TlAg2ReBr8 (space group P2/m) by r2SCAN+rVV10 → effective mass of electrons 0.71 m₀
Sr2P2TeO9 (space group P-1), at 300 K by r²SCAN → frequency at 50% cumulative lattice thermal conductivity for 100 nm grains 50 cm⁻¹, frequency at 90% cumulative lattice thermal conductivity for 100 nm grains 198 cm⁻¹
Zr4C2SbAs (space group P-6m2), Zn substituting for As, 1 in 4 by r2SCAN-L (remark: doubtful: it includes the strain energy of another functional's geometry) → substitutional energy 2.2 eV
ZnIn2SiP4 (space group I-42m) by B3LYP+SOC → calculated band gap 2.2 eV
eta-Nb3Fe3N(111) (space group Fd-3m), top layer 3 Fe, then 3 Nb by r²SCAN → workfunction 4.2 eV
Ba6NiAu3 (space group P21/c) by r²SCAN → volume per atom 40 Å3/atom
Be2SnGeP4 (space group I-4) by HSE → volume per atom 19 Å3/atom
C14H20AuNS (space group P-1) by r2SCAN+rVV10 → highest N NQR frequency 0.299 MHz, Vzz at the S nucleus 17.8 ×10²¹ V/m², EFG asymmetry parameter η at the S site 0.57
indium monosulfide (space group Fm-3m) by r2SCAN+rVV10 → density 5.53 g/cm3, formation energy with respect to competing phases 146 meV atom⁻¹, cohesion energy 3.42 eV per atom, density of states at the Fermi level 0.50 per eV per atom; vs expt.: InS (Pnnm): density 5.18 g/cm³
praseodymium pentaphosphide (space group P21/m) by HSE → intrinsic electrical conductivity divided by the relaxation time at 300 K 5.1e-05 ×10¹⁸ per Ω m s, intrinsic electrical conductivity divided by the relaxation time at 600 K 0.024 ×10¹⁸ per Ω m s, intrinsic electrical conductivity divided by the relaxation time at 900 K 0.24 ×10¹⁸ per Ω m s
Ca10Bi3Sb3 (space group P-62m) by r2SCAN+rVV10 → Vzz at the Bi nucleus 13.2 ×10²¹ V/m², EFG asymmetry parameter η at the Bi site 0.65, absolute value of the nuclear quadrupole coupling constant of bismuth 134 MHz, highest Bi NQR frequency 21.6 MHz, Vzz at the Sb nucleus 4.86 ×10²¹ V/m², EFG asymmetry parameter η at the Sb site 0.88
orthorhombic nickel monosilicide (space group Pnma) by r²SCAN → bulk modulus K 181 GPa; vs expt.: bulk modulus 165 GPa (powder, 300 K, synchrotron X-ray diffraction in a diamond anvil cell)
Ba2Au4Sn3Bi (space group P-4m2) by r²SCAN → real part of the relative permittivity at 633 nm -4.1, optical dielectric constant (imaginary part, 633 nm) 14
La2Ni4Zn5 (space group Fmmm) by r²SCAN → absolute value of the nuclear quadrupole coupling constant of nickel 5.72 MHz, highest Ni NQR frequency 2.97 MHz
Sr2Zn3InAl4 (space group P-4m2), neutral Sr-on-Al antisite (site 1 of 3), 30-atom cell, from the pure elements by GGA-PBEsol (remark: doubtful) → energy of formation 1.8 eV
Ag2VO(P2O7) (space group P21/c) by r2SCAN+U → bulk modulus K 73 GPa